{"compound": "Ti3Pt3Ge2Si", "space_group": "Imm2", "method": "SevenNet-l3i5 (machine-learned potential)", "G_H [GPa]": 39.76, "isotropic Young's modulus in the Voigt–Reuss–Hill (VRH) scheme [GPa]": 109.4, "Poisson's ratio (Hill)": 0.376, "speed of sound (longitudinal, polycrystalline) [km/s]": 4.598, "aggregate shear-wave velocity V_S [km/s]": 2.051, "Θ_D (elastic) [K]": 264.8}
{"compound": "Si0.53La0.29Al0.18O1.765 glass", "method": "DFT (r2SCAN)", "remark": "a learned potential made the glass", "energy of formation (E_form) [eV/atom]": -3.196}
{"compound": "Cs3H2F", "space_group": "Immm", "method": "DFT (r2SCAN)", "lowest optical phonon frequency at Γ (imaginary shown as negative) [cm^-1]": 39.00, "⟨ε_∞⟩": 2.683, "isotropically averaged refractive index n(λ → ∞)": 1.638}
{"compound": "YPdGa", "space_group": "Pnma", "method": "DFT (r2SCAN)", "a-axis resistivity at 300 K [μΩ-cm]": 37, "300 K resistivity in the b direction [μΩ-cm]": 38, "resistivity ρ_c at T = 300 K [μΩ-cm]": 67}
{"compound": "HgBr2", "space_group": "P3m1", "lab value": "HgBr2 (Cmc21): band gap = 3.3 eV", "method": "DD-r²SCANH", "theoretical minimum direct band gap [eV]": 3.355}
{"compound": "Pd2Cu2Au3", "space_group": "C2/m", "method": "DFT (r2SCAN)", "plasma frequency [eV]": 5.82, "√⟨v_F²⟩ [×10⁵ m/s]": 8.11, "resistivity–mean free path product (ρλ) [×10⁻¹⁶ Ω m²]": 12.7, "minimum plasma frequency [eV]": 5.35, "maximum Drude plasma frequency [eV]": 6.55, "resistivity scaling figure of merit ρλ for the best axis [×10⁻¹⁶ Ω m²]": 10.9}
{"compound": "PdAu4In", "space_group": "C2/m", "method": "DFT (r2SCAN)", "average QTAIM charge of Pd [e]": -0.06, "average QTAIM charge of Au [e]": -0.22, "average QTAIM charge of In [e]": 0.95}
{"compound": "L12 NbIr3", "method": "DFT (r2SCAN)", "ε_2^inter(0.5 eV)": 10, "ε_2^inter(0.75 eV)": 22, "ε_2^inter(1 eV)": 33, "ε_2^inter(1.25 eV)": 38, "ε_2^inter(1.5 eV)": 26, "ε_2^inter(2 eV)": 45}
{"compound": "Pd12PtAu3", "space_group": "P4/mmm", "method": "DFT (r2SCAN)", "formation energy [eV/atom]": -0.04}
{"compound": "R-3m GeSb2Te4(0001) on P-3m1 CaMg2Bi2(0001)", "method": "r²SCAN+rVV10", "work of separation per unit area [J m-2]": 0.439, "closest atomic contact across the interface [Å]": 3.00, "interface dipole [eV]": 0.226}
{"compound": "ZrTaPt4", "space_group": "C2/m", "method": "DFT (r2SCAN)", "reflectance at 450 nm [%]": 49, "reflectance at 550 nm [%]": 45, "reflectance at 633 nm [%]": 43, "reflectance at 650 nm [%]": 43}
{"compound": "Fe4Co", "space_group": "Fmmm", "method": "hybrid DFT (HSE06)", "electronic density of states near the Fermi level (within about 0.2 eV) [states/eV per atom]": 0.411, "spin polarisation near the Fermi level [%]": -51.94, "maximum local spin moment [μ_B]": 3.001}
{"compound": "PbC4O4", "space_group": "I41/amd", "method": "DFT (r2SCAN)", "K_0 [GPa]": 57}
{"compound": "Al3NP2", "space_group": "Imm2", "method": "DFT (LDA)", "formation energy [eV/atom]": -0.81}
{"compound": "RbGaAsH", "space_group": "P63mc", "method": "DFT (r2SCAN)", "elastic stiffness c13 [GPa]": 16.97, "elastic stiffness c33 [GPa]": 53.00, "elastic stiffness c44 [GPa]": 23.69, "Poisson's ratio (Hill)": 0.220, "speed of sound (longitudinal, polycrystalline) [km/s]": 4.102, "aggregate shear-wave velocity V_S [km/s]": 2.457}
{"compound": "Sr3Ca2YAlSn5O18", "space_group": "P2_1/m", "method": "hybrid DFT (HSE06)", "theoretical band gap E_g [eV]": 4.23}